Calculated properties

In₃GaSb₄ in P4̄3m; r²SCAN+rVV10; EFG asymmetry (Sb) 0.00; unsigned quadrupole coupling constant (QCC) of Sb 48.6 MHz; Sb NQR frequency ν_NQR (highest line) 14.6 MHz
Mg₃Cr₂Si₃O₁₂ garnet; r²SCAN+U; density ρ 3.85 g/cm³; energy above the convex hull of competing phases 49 meV per atom; vs observed: density 3.85 g/cm³ (knorringite (garnet))
KCdSb in Pbca, temperature: 300; Boltzmann equation in PET-MAD, on a structure that the potential relaxed and DFT didn't; mean phonon thermal conductivity κ_ph at room temperature from the Peierls-Boltzmann equation with a learned interatomic potential 0.80 W/m·K; phonon thermal conductivity in the direction of highest conductivity at room temperature from Boltzmann transport calculations with an ML potential 0.88 W/m·K; κ_L along the lowest-κ direction at room temperature (MLIP, BTE) 0.69 W/m·K; κ_L anisotropy (max/min) at room temperature from the phonon BTE with an ML potential 1.26; mean lattice contribution to the thermal conductivity at room temperature with all elements monoisotopic (Boltzmann equation, machine-learnt potential) 0.80 W/m·K; mean relative phonon linewidth at room temperature (BTE, machine-learning potential) 3.60 %; vs observed: KCdSb (P4/nmm): thermal conductivity 0.82 W/(m K) (polycrystal, 300 K, less the electrons' part)
RbAg3Se2 in C2/m; r²SCAN; heat capacity per unit mass at constant volume and 298 K 0.259 J g⁻¹ K⁻¹